Formula	Space group	Case	Method	Volume [Å3/atom]	measured
Sc2Hf3TaN6	C2/m	-	r²SCAN	11.3	-
tetragonal Pb₂ZnSeTe₂	I4/mmm, no. 139	-	LDA	28.3	-
rhombohedral AlB₆As₇	R3, no. 146	-	GGA-PBEsol	14.8	-
monoclinic ordered TiV₂Mo₀.₅W₀.₅Ge₂	Cm, no. 8	-	MACE-MPA-0 (machine-learned potential)	14.7	-
monoclinic Li₄ZnNpO₆	C2, no. 5	-	r²SCAN	9.8	-
rhombohedral BiCd₂InO₆	R3, no. 146	-	r²SCAN	13.6	-
orthorhombic Gd₃NSe₃	Pnma, no. 62	-	r2SCAN+rVV10	23.5	-
rhombohedral Rb₃Ag₃MgBr₈	R3̄m, no. 166	-	r2SCAN+rVV10	31.5	-
ZnTa₁.₅Sb₀.₅O₆	P4₂/mnm, no. 136	random alloy	r²SCAN	11.4	-
tetragonal Ca₂InSn	P4/mmm, no. 123	-	r²SCAN	27.7	-
1T-platinum diselenide	-	-	r2SCAN+rVV10	21.2	volume = 20.18 Å³/atom (diffraction)
TaV4W	F-43m	-	r²SCAN	14.5	-
monoclinic Hf₂Cu₂Ga₃	C2/m, no. 12	-	r²SCAN	15.8	-
orthorhombic ordered Mn₂FeSi₁.₅Ge₁.₅	Imm2, no. 44	-	SevenNet-0 (machine-learned potential)	14.3	-
monoclinic ordered ZrNbFe₂As₁.₅P₀.₅	Pm, no. 6	-	PET-OMat-S (machine-learned potential)	14.4	-
tetragonal Y₂RuSnC	P4/mmm, no. 123	-	r²SCAN	19.8	-
orthorhombic YAu₃	Pmmn, no. 59	-	r²SCAN	19.8	-
trigonal silver aluminum sulfide (AgAlS₂)	P3m1, no. 156	-2.4% equibiaxial strain in (112̄0)	SOGGA	17.2	unstrained AgAlS2 (P3m1): volume = 18.14 Å³/atom (diffraction)
tetragonal Ru₂CoPt₄Ag	P4/mmm, no. 123	-	r²SCAN	14.8	-
tetragonal NiZn₈	I4/mmm, no. 139	-	r²SCAN	13.3	-
monoclinic Ag₂Au₂Zn	C2/c, no. 15	-	r²SCAN	16.7	-
Cu2AlBSe4	I-4	-	r²SCAN	19.2	-
copper aluminate spinel	-	under uniaxial strain of +0.5% in the [111] direction	MACE-MPA-0 (machine-learned potential)	9.8	unstrained CuAl2O4 (Fd-3m): volume = 9.40 Å³/atom (diffraction)
monoclinic AgInO(SeO₄)	C2/c, no. 15	-	r²SCAN	14.1	-
rhombohedral AgTaCl₆	R3̄, no. 148	-	HISS	26.3	-
monoclinic Rb₂Li₂SnO₄	C2/m, no. 12	-	MACE-MPA-0 (machine-learned potential)	14.4	-
Tb7CoI12	R-3	-	r2SCAN+rVV10	36.4	-
monoclinic La₆As₅Te	C2/m, no. 12	-	r2SCAN+rVV10	30.1	-
rhombohedral Sr₆YAl(BO₃)₆	R3̄, no. 148	-	r²SCAN	12.1	-
trigonal Mn₃RuGaSb₅	P3m1, no. 156	-	r2SCAN+rVV10	22.1	-
orthorhombic CaB₂S₄	Cccm, no. 66	-	HSE	18.0	-
NbPt	Pm-3m	-	WC	16.6	-